DFT results

ordered FeSe₁.₅S₀.₅ (space group No. 6) by PBEsol => bulk modulus B 145 GPa
AgHgAsTe3 (space group Cc) by r2SCAN+rVV10 => bulk modulus B 28 GPa
LiCuGa₂Te₄ (space group No. 82) by PBEsol => bulk modulus B 42 GPa
Lu₄As₂Te₃ (space group No. 71) by r²SCAN => bulk modulus B 54 GPa
lithium tetrahydrogallate (space group No. 152) by r²SCAN => bulk modulus B 9 GPa
ZrOsInGa₄ (space group No. 123) by r²SCAN => bulk modulus B 119 GPa
NbMo₂ (space group No. 139) by PBEsol => bulk modulus B 249 GPa
Gd₃GaBr₃ (space group No. 221) by r²SCAN => bulk modulus B 51 GPa
Pd₃In (space group No. 221) by r²SCAN => bulk modulus B 161 GPa
zinc-blende boron monoarsenide, pressure: 12 GPa by PET-OMAD-S (machine-learned potential) => bulk modulus B 182 GPa; vs measured: BAs (cubic, F-43m) at ambient pressure: bulk modulus 142 GPa (single crystal)
TiMo₃ (space group No. 123) by r²SCAN => bulk modulus B 230 GPa
SrRh2 (space group Fd-3m) by r²SCAN => bulk modulus B 118 GPa
MgGeN2 (space group P3m1) by PET-MAD-S 1.6 (machine-learned potential) => bulk modulus B 137 GPa
SrCd₂Sb₂ (space group No. 164) by PBEsol => bulk modulus B 42 GPa
alpha-germanium(II) telluride (space group No. 160), pressure: 3 GPa by PBEsol => bulk modulus B 61 GPa; vs measured: GeTe (R3m) at ambient pressure: bulk modulus 36.7 GPa (resonant ultrasound spectroscopy at room temperature)
half-Heusler NbRuSb (space group No. 216) by PBEsol => bulk modulus B 186 GPa
scheelite-type calcium molybdenum oxide (space group No. 88) by PET-OMAD-S (machine-learned potential) => bulk modulus B 81 GPa; vs measured: bulk modulus 83 GPa
LiBGeSe₄ (space group No. 82) by PET-OMat-S+D3(BJ) (machine-learned potential) => bulk modulus B 36 GPa
Th₃CoNi₂Ga₃ (space group No. 189) by r²SCAN => bulk modulus B 113 GPa
Ta₃VC₄ (space group No. 65) by r²SCAN => bulk modulus B 324 GPa
CsInSi2S6 (space group I4/mcm) by r2SCAN+rVV10 => bulk modulus B 15 GPa
titanium monoaluminide (space group No. 141) by PET-OMAD-S (machine-learned potential) => bulk modulus B 105 GPa; vs measured: TiAl (γ, P4/mmm): bulk modulus 110 GPa (298 K)
LiBaSb (space group No. 194) by PBEsol => bulk modulus B 33 GPa
Ba2AuN (space group P63/mmc) by r2SCAN+rVV10 => bulk modulus B 43 GPa
B2 LaHg, spin polarisation off by r²SCAN => bulk modulus B 55 GPa
rubidium hexafluoronickelate(IV) (space group No. 225) by r2SCAN+rVV10 => bulk modulus B 26 GPa
YNi₂P₂ (space group No. 139) by PBEsol => bulk modulus B 162 GPa
YAg₂Sn (space group No. 225) by LAK => bulk modulus B 68 GPa
Na₄IF₃ (space group No. 221) by PBEsol => bulk modulus B 27 GPa
ordered AlP₀.₅As₀.₅ (space group No. 160) by PBEsol => bulk modulus B 79 GPa
MgZnO2 (space group R3m) by PET-OMAD-S (machine-learned potential) => bulk modulus B 129 GPa
AlB2-type TiB2 (space group P6/mmm) by PBEsol => bulk modulus B 266 GPa; vs measured: bulk modulus 244 GPa